DFT results

In experiments on Y2O3 (Ia-3), the volume is 14.87 Å³/atom (diffraction). With r²SCAN, we obtain for Gd2S3-type Y2O3 a mean atomic volume of 12.8 Å^3/atom. With HSE06, we obtain for Zr2As in P-62m a mean atomic volume of 19.6 Å^3/atom. With r2SCAN+D3(BJ), we obtain for C18H4Cl4P4S4 in P-1 a mean atomic volume of 15.2 Å^3/atom. Calculations on tetragonal GaSrN in P4/nmm, no. 129 with MACE-MPA-0 (machine-learned potential) yield a mean atomic volume of 19.3 Å^3/atom. As measured, Rh (Fm-3m) has a volume of 13.75 Å³/atom (diffraction). With vdW-DF2, we obtain for Rh in Fm-3m a mean atomic volume of 15.4 Å^3/atom. As measured, unstrained TeO2 (Pbca) has a volume of 15.36 Å³/atom (diffraction). With rev-vdW-DF2, we obtain for β-TeO2 in Pbca, no. 61 (under biaxial strain of -1.5% in the (001) plane) a mean atomic volume of 15.0 Å^3/atom. With PBEsol, we obtain for monoclinic NbTaO5 in Pm, no. 6 (under biaxial strain of +0.8% in the (001) plane) a mean atomic volume of 13.9 Å^3/atom. As measured, NiTiSb (F-43m) has a volume of 16.92 Å³/atom (diffraction). With BLYP, we obtain for half-Heusler NiTiSb a mean atomic volume of 18.4 Å^3/atom. With r2SCAN+rVV10, we obtain for monoclinic Ge2TaSe4 in C2/m, no. 12 a mean atomic volume of 22.8 Å^3/atom. Calculations on rhombohedral Zn5Co in R32, no. 155 with N12 yield a mean atomic volume of 13.0 Å^3/atom. Calculations on tetragonal Sn2Pt5 in P4/mmm, no. 123 with MACE-MPA-0 (machine-learned potential) yield a mean atomic volume of 18.0 Å^3/atom. With r²SCAN, we obtain for rhombohedral BiCa2SbO6 in R3, no. 146 a mean atomic volume of 14.2 Å^3/atom. Calculations on tetragonal Ga5RuLa in P4/mmm, no. 123 with r²SCAN yield a mean atomic volume of 19.5 Å^3/atom. With r²SCAN, we obtain for In5Sb3Te3 in Pmm2 a mean atomic volume of 36.7 Å^3/atom. Calculations on B2 InLa with r²SCAN yield a mean atomic volume of 31.0 Å^3/atom. With r2SCAN+rVV10, we obtain for monoclinic W3ZrSr2Ba2O6N6 in C2, no. 5 a mean atomic volume of 13.4 Å^3/atom. With vdW-DF-cx, we obtain for monoclinic OsKOBr4 in C2/m, no. 12 a mean atomic volume of 24.7 Å^3/atom. Calculations on cubic PdSr2 in Fm-3m, no. 225 with LDA yield a mean atomic volume of 30.8 Å^3/atom. Calculations on Ca2AgGaTe4 in I-42m with r2SCAN+rVV10 yield a mean atomic volume of 36.6 Å^3/atom. With r2SCAN+rVV10, we obtain for orthorhombic PdBiTe in Pmn21, no. 31 a mean atomic volume of 25.9 Å^3/atom. Calculations on monoclinic Pt2Co3Fe2 in C2/m, no. 12 with r²SCAN yield a mean atomic volume of 12.8 Å^3/atom. With OFR2, we obtain for Zr3Ir2RhIn3 in P-62m a mean atomic volume of 18.5 Å^3/atom. Calculations on monoclinic Y4CSeS2 in P2/m, no. 10 with r²SCAN yield a mean atomic volume of 20.9 Å^3/atom. With PBEsol, we obtain for Ag5Ge in Amm2 a mean atomic volume of 16.7 Å^3/atom. With CHGNet 0.3.0 (machine-learned potential), we obtain for orthorhombic Pd3AuW2 in Pmm2, no. 25 (+0.8% [001] uniaxial strain) a mean atomic volume of 15.8 Å^3/atom. Calculations on triclinic Al6AgCu5Si11P20Se4 in P1, no. 1 (nonmagnetic calculation) with HSE06 yield a mean atomic volume of 19.3 Å^3/atom. Calculations on rhombohedral Al7Mg6 in R-3m, no. 166 with r²SCAN yield a mean atomic volume of 19.1 Å^3/atom. Calculations on monoclinic InAl3Zn4La4 in Pm, no. 6 with PBEsol yield a mean atomic volume of 22.8 Å^3/atom. With GFN1-xTB (tight binding), we obtain for orthorhombic HgAg2Br4 in Fmm2, no. 42 a mean atomic volume of 34.4 Å^3/atom. Calculations on rhombohedral NpAc3K3O8 in R-3m, no. 166 with r²SCAN yield a mean atomic volume of 20.7 Å^3/atom. With r²SCAN, we obtain for monoclinic NbPu3Np2N6 in C2/m, no. 12 a mean atomic volume of 14.2 Å^3/atom. Calculations on Ti6IrCu in Pm-3 with r²SCAN yield a mean atomic volume of 15.6 Å^3/atom.